{"compound": "Ag3PSe4", "space_group": "P-43n", "method": "r²SCAN", "field gradient Vzz (Ag) [×10²¹ V/m²]": 12.4, "field gradient's asymmetry (Ag)": 0.00, "field gradient Vzz (P) [×10²¹ V/m²]": 0.00, "field gradient Vzz (Se) [×10²¹ V/m²]": 43.7, "field gradient's asymmetry (Se)": 0.00}
{"compound": "rhombohedral Al4C3", "space_group": "R-3m", "system": "+3.6% shear strain between [0001] and [11-20]", "method": "MACE-MPA-0+D3(BJ) (machine-learned potential)", "energy relative to the unstrained cell [meV/atom]": 4.264, "shear stress [GPa]": 3.328}
{"compound": "SrAlIO6", "space_group": "P-31c", "method": "r²SCAN", "quadrupole coupling size (Al) [MHz]": 1.58, "highest NQR line (Al) [MHz]": 0.474, "field gradient Vzz (I) [×10²¹ V/m²]": 1.29, "field gradient's asymmetry (I)": 0.00, "quadrupole coupling size (I) [MHz]": 21.5, "highest NQR line (I) [MHz]": 6.45}
{"compound": "CsK2Ho(PO4)2", "space_group": "P-3m1", "system": "Zr_Ho", "method": "r2SCAN with HSE06 band edges", "emission width at 300 K (hole capture at charge 0) [eV]": 0.80}
{"compound": "MnPd2Sn", "space_group": "Fm-3m", "method": "GGA-PBEsol", "volume [Å³ per atom]": 15.8, "experiment": "volume 16.25 Å³/atom (diffraction)"}
{"compound": "Sr3SnSe4", "space_group": "Pmm2", "method": "r2SCAN+rVV10", "percent change of axes for 1 percent of volume (a)": 0.30, "percent change of axes for 1 percent of volume (b)": 0.33, "percent change of axes for 1 percent of volume (c)": 0.38}
{"compound": "YCu6O8Br", "space_group": "Fm-3m", "method": "r²SCAN", "rms displacement along one axis at 0 K (Y) [Å]": 0.034, "rms displacement along one axis at 0 K (Cu) [Å]": 0.039, "rms displacement along one axis at 0 K (Br) [Å]": 0.056, "rms displacement along one axis at 0 K (O) [Å]": 0.052}
{"compound": "LaAgSn2Te4", "space_group": "P2/m", "method": "r2SCAN+rVV10", "electron density of states mass [m_e]": 0.31, "effective density of conduction states at 300 K [per cm³]": 4.4e+18, "distance to the next conduction band [eV]": 0.86, "hole mass [m_e]": 0.33, "hole density of states mass [m_e]": 1.4, "effective density of valence states at 300 K [per cm³]": 3.9e+19}